Simulation summary

With MACE-MPA-0 (machine-learned potential), we obtain for Al5FeNi4 (#123) a bulk modulus K of 172 GPa. Calculations on CoSc2Si3 (#8) with DFT-r2SCAN yield a bulk modulus K of 120 GPa. Calculations on Hf6PtC4 (C2/m) with r2SCAN+rVV10 yield a bulk modulus K of 189 GPa. Calculations on PdCr3B3 (#63) with DFT-r2SCAN yield a bulk modulus K of 169 GPa. Calculations on In5MgLa (#123) with DFT-r2SCAN yield a bulk modulus K of 47 GPa. Calculations on Ti3Mo2Pt (P4/mmm) with EAM (force field) yield a bulk modulus K of 174 GPa. Calculations on Nb2Y2GeSi (#99) with DFT-r2SCAN yield a bulk modulus K of 107 GPa. With DFT-r2SCAN, we obtain for MoLaBO6 (#14) a bulk modulus K of 102 GPa. With MACE-MPA-0 (machine-learned potential), we obtain for TaZrLaO6 (#163) a bulk modulus K of 134 GPa. Calculations on Mo5Nb4Ti (#123) with PET-OMat-S (machine-learned potential) yield a bulk modulus K of 199 GPa. With SevenNet-0 (machine-learned potential), we obtain for GaAl3InCuS8 (#160) a bulk modulus K of 82 GPa. Calculations on Co4MnVGe2 (#166) with DFT-r2SCAN yield a bulk modulus K of 209 GPa. Calculations on Ta2InBiY2O12 (#13) with DFT-r2SCAN yield a bulk modulus K of 122 GPa. Calculations on NiPt2Ti3Si3 (#44) with SevenNet-l3i5+D3(BJ) (machine-learned potential) yield a bulk modulus K of 181 GPa. Calculations on BaGeF6 (barium hexafluorogermanate) (#166) with DFT-r2SCAN yield a bulk modulus K of 49 GPa. With r2SCAN+rVV10, we obtain for Cr2PtRb2Te4 (#69) a bulk modulus K of 20 GPa. With DFT-r2SCAN, we obtain for Zn2LiK3H8 (#164) a bulk modulus K of 22 GPa. With r2SCAN+U, we obtain for V5FeO12 (#1) a bulk modulus K of 68 GPa. With r2SCAN+rVV10, we obtain for In4Te5 (P-3m1) a bulk modulus K of 35 GPa. Calculations on In3Pd2Tm3 (#189) with DFT-r2SCAN yield a bulk modulus K of 85 GPa. With r2SCANh, we obtain for titanite-type CaSi2O5 (C2/c) a bulk modulus K of 186 GPa. Experimentally, CaSi2O5 (C2/c) has a bulk modulus of 178.2 GPa (single crystal, single-crystal X-ray diffraction to 5.9 GPa). With DFT-r2SCAN, we obtain for Mo2Si (I4/mcm) a bulk modulus K of 260 GPa. Calculations on Zn2CaSrCl8 (#82) with optB88-vdW yield a bulk modulus K of 40 GPa. With DFT-r2SCAN, we obtain for MnN (manganese mononitride) (#216) a bulk modulus K of 157 GPa. Experimentally, MnN (I4/mmm) has a bulk modulus of 173 GPa (powder, X-ray diffraction in a diamond anvil cell).